Simulation summary

Q: What does PBEsol give for YPtBi [F-43m]?
A: The lowest ω_opt(Γ) (< 0 if imaginary) is 116.3 cm^-1, the direction-averaged CLTE at 300 K is 9.865 ×10⁻⁶ K⁻¹, the average Grüneisen parameter at 300 K is 1.794, the molar heat capacity at constant pressure and 300 K is 73.83 J/(mol K) and the entropy at 298.15 K is 124.80 J/(mol K).

Q: What does PET-OMAD-S (machine-learned potential) give for wolframite InTaO4 [P2/c]?
A: The lowest ω_opt(Γ) (< 0 if imaginary) is 104.8 cm^-1, the direction-averaged CLTE at 300 K is 3.651 ×10⁻⁶ K⁻¹, the average Grüneisen parameter at 300 K is 0.732, the molar heat capacity at constant pressure and 300 K is 115.02 J/(mol K) and the entropy at 298.15 K is 118.68 J/(mol K).

Task: estimate the PBE result for antifluorite Li2Te.
Answer: lowest ω_opt(Γ) (< 0 if imaginary) 244.3 cm^-1, direction-averaged CLTE at 300 K 25.87 ×10⁻⁶ K⁻¹, average Grüneisen parameter at 300 K 1.241, molar heat capacity at constant pressure and 300 K 69.78 J/(mol K) and entropy at 298.15 K 91.23 J/(mol K)

Q: What does PET-OMAD, anharmonic (SCPH), at 300 K (on a structure that the potential relaxed and DFT didn't) give for AgBiS2 [Fd-3m, cubic] (temperature: 300)?
A: The volume at 300 K from SCPH with a machine-learned potential is 21.73 Å^3/atom and the SCPH vibrational entropy S_vib at 300 K (MLIP) is 168.0 J/(mol K).
Experiment gives AgBiS2 (P-3m1) a volume of 22.79 Å³/atom (diffraction). Experiment gives AgBiS2 (phase not stated) a standard entropy of 166.3 J/(mol K) (298 K, EMF).

Q: What does PBEsol give for MgGeO3 ilmenite?
A: The lowest ω_opt(Γ) (< 0 if imaginary) is 197.3 cm^-1, the direction-averaged CLTE at 300 K is 7.489 ×10⁻⁶ K⁻¹, the CTE perpendicular to c at 300 K is 6.679 ×10⁻⁶ K⁻¹, the linear thermal expansivity along c at 300 K is 9.108 ×10⁻⁶ K⁻¹, the average Grüneisen parameter at 300 K is 1.300 and the molar heat capacity at constant pressure and 300 K is 90.30 J/(mol K).
When it is measured, the linear thermal expansion coefficient is 7.77 10⁻⁶/K (333 K, X-ray powder diffraction) and the linear thermal expansion coefficient is 6.84 10⁻⁶/K (in the basal plane, 315 K, X-ray powder diffraction).

Q: What does a learned potential, harmonic, at constant volume, on a structure that the potential relaxed and DFT didn't give for Li2WO4 [P2_1/c, monoclinic]?
A: The MLIP harmonic CV(298 K) is 126.0 J/(mol K).

Task: estimate the PBEsol, quasi-harmonic to first order, at constant pressure result for GaGe3Si6 [I-4m2].
Answer: isobaric heat capacity Cp at 300 K (PBEsol) 216 J/(mol K)

Task: estimate the LDA result for ScAlN2 [P4/mmm].
Answer: direction-averaged CLTE at 300 K 10.43 ×10⁻⁶ K⁻¹, average Grüneisen parameter at 300 K 2.419, molar heat capacity at constant pressure and 300 K 74.68 J/(mol K) and entropy at 298.15 K 59.88 J/(mol K)

Q: What does PBEsol, harmonic give for CsNdHgSe3 [Cmcm, orthorhombic]?
A: The vibrational entropy at 298 K (PBEsol) is 286.8 J/(mol K), the minimum phonon wavenumber over wave vectors that double the unit cell (DFT-PBEsol, negative when imaginary) is 14 cm^-1, the highest Γ-point phonon frequency without LO-TO splitting (PBEsol) is 186 cm^-1, the centroid of the PBEsol phonon density of states is 99 cm^-1, the PBEsol zero-point energy is 18.4 meV atom⁻¹ and the upper bound over lower bound of the lowest phononic bandgap from DFT-PBEsol (taken as 1 without a gap) is 1.

Task: estimate the PBEsol result for pyrite-type RhTe2.
Answer: lowest ω_opt(Γ) (< 0 if imaginary) 65.79 cm^-1, direction-averaged CLTE at 300 K 8.505 ×10⁻⁶ K⁻¹, average Grüneisen parameter at 300 K 1.582, molar heat capacity at constant pressure and 300 K 74.22 J/(mol K) and entropy at 298.15 K 114.27 J/(mol K)

Task: estimate the PET-OMAD, harmonic, at constant volume, on a structure that the potential relaxed and DFT didn't result for BaCaAu2 [Pmmn].
Answer: MLIP harmonic CV(298 K) 98.0 J/(mol K)

Q: What does PBEsol, quasi-harmonic to first order, at constant pressure give for YRh2Ge2 [I4/mmm]?
A: The isobaric heat capacity Cp at 300 K (PBEsol) is 120.5 J/(mol K).

Task: estimate the PBEsol, harmonic result for TbPd2Ge2 [I4/mmm, tetragonal].
Answer: vibrational entropy at 298 K (PBEsol) 194.5 J/(mol K), minimum phonon wavenumber over wave vectors that double the unit cell (DFT-PBEsol, negative when imaginary) 53 cm^-1, highest Γ-point phonon frequency without LO-TO splitting (PBEsol) 272 cm^-1, centroid of the PBEsol phonon density of states 138 cm^-1, PBEsol zero-point energy 25.7 meV atom⁻¹ and upper bound over lower bound of the lowest phononic bandgap from DFT-PBEsol (taken as 1 without a gap) 1.08

Q: What does PBEsol give for Al3GaN4 [P-4m2, tetragonal]?
A: The lowest ω_opt(Γ) (< 0 if imaginary) is 181.6 cm^-1, the direction-averaged CLTE at 300 K is 3.280 ×10⁻⁶ K⁻¹, the average Grüneisen parameter at 300 K is 0.792, the molar heat capacity at constant pressure and 300 K is 127.52 J/(mol K) and the entropy at 298.15 K is 94.64 J/(mol K).

Q: What does a learned potential, harmonic, on a structure that the potential relaxed and DFT didn't give for LiPdH [P4/mmm, tetragonal] (element: Pd)?
A: The first phononic band gap edge ratio from a machine-learned interatomic potential (upper/lower, 1 when there is no gap) is 1.42, the zero-point energy from a machine-learned potential is 92.4 meV atom⁻¹, the vibrational entropy at 298 K from a machine-learning potential is 56.4 J/(mol K), the MLIP-predicted mean palladium phonon frequency is 129 cm^-1 and the MLIP-predicted per-axis RMS thermal displacement of Pd atoms at 298 K is 0.081 angstrom.

Task: estimate the PBEsol result for wurtzite BP [P6_3mc, hexagonal].
Answer: direction-averaged CLTE at 300 K 2.628 ×10⁻⁶ K⁻¹, average Grüneisen parameter at 300 K 0.634, molar heat capacity at constant pressure and 300 K 29.42 J/(mol K) and entropy at 298.15 K 20.22 J/(mol K)
When BP (F-43m) is measured, the heat capacity is 29.6 J/(mol K) (300 K) and the standard entropy is 27 J/(mol K). When BP (zinc blende, F-43m) is measured, the linear thermal expansion coefficient is 3.2 10⁻⁶/K (300 K, single-crystal XRD plus neutron powder diffraction).

Q: What does PBEsol give for NiCuAl2 [P-6m2, hexagonal]?
A: The lowest ω_opt(Γ) (< 0 if imaginary) is 116.2 cm^-1, the direction-averaged CLTE at 300 K is 14.04 ×10⁻⁶ K⁻¹, the CTE perpendicular to c at 300 K is 17.21 ×10⁻⁶ K⁻¹, the linear thermal expansivity along c at 300 K is 7.713 ×10⁻⁶ K⁻¹, the average Grüneisen parameter at 300 K is 1.917 and the molar heat capacity at constant pressure and 300 K is 93.12 J/(mol K).

Task: estimate the PBEsol, harmonic result for SrNi2P4 [I4/mmm, tetragonal] (element: Sr).
Answer: upper bound over lower bound of the lowest phononic bandgap from DFT-PBEsol (taken as 1 without a gap) 1.1, PBEsol zero-point energy 46.6 meV atom⁻¹, vibrational entropy at 298 K (PBEsol) 184.1 J/(mol K), constant-volume heat capacity at 298 K (PBEsol, harmonic approximation) 151.2 J/(mol K), PBEsol strontium phonon band center 94 cm^-1 and PBEsol rms displacement of Sr along one axis at 298 K 0.122 angstrom

Task: estimate the PET-OMAD-S (machine-learned potential) result for Heusler ScPd2Sn.
Answer: lowest ω_opt(Γ) (< 0 if imaginary) 81.23 cm^-1, direction-averaged CLTE at 300 K 16.86 ×10⁻⁶ K⁻¹, average Grüneisen parameter at 300 K 2.772, molar heat capacity at constant pressure and 300 K 100.20 J/(mol K) and entropy at 298.15 K 164.60 J/(mol K)

Task: estimate the self-consistent phonons (a learned potential corrected by r2SCAN, on DFT's structure as the potential relaxed it when warm) result for ThCr2Si2-type BaZn2P2 (temperature: 300).
Answer: S_vib (300 K, SCPH, r2SCAN-corrected MLIP) 177.5 J/(mol K) and dynamical stabilization temperature (SCPH, r2SCAN-corrected potential) 0.0 K

Q: What does PBEsol, quasi-harmonic to first order, at constant pressure give for LiHo2Al [Fm-3m, cubic]?
A: The isobaric heat capacity Cp at 300 K (PBEsol) is 96.0 J/(mol K).

Task: estimate the a learned potential, harmonic, at constant volume, on a structure that the potential relaxed and DFT didn't result for ScRe4Si2 [Cmmm, orthorhombic] (element: Sc).
Answer: MLIP harmonic CV(298 K) 157.5 J/(mol K)

Q: What does PET-OMAD-S (machine-learned potential) give for HfRuNiSi2 [I-4m2, tetragonal]?
A: The lowest ω_opt(Γ) (< 0 if imaginary) is 113.2 cm^-1, the direction-averaged CLTE at 300 K is 9.195 ×10⁻⁶ K⁻¹, the average Grüneisen parameter at 300 K is 2.048, the molar heat capacity at constant pressure and 300 K is 110.25 J/(mol K) and the entropy at 298.15 K is 135.65 J/(mol K).

Q: What does PET-MAD, harmonic (on a structure that the potential relaxed and DFT didn't) give for Ba3Hg2Cd6Zn4 [I4/mmm, tetragonal]?
A: The first phononic band gap edge ratio from a machine-learned interatomic potential (upper/lower, 1 when there is no gap) is 1, the zero-point energy from a machine-learned potential is 15.5 meV atom⁻¹, the vibrational entropy at 298 K from a machine-learning potential is 754 J/(mol K) and the MLIP harmonic CV(298 K) is 369 J/(mol K).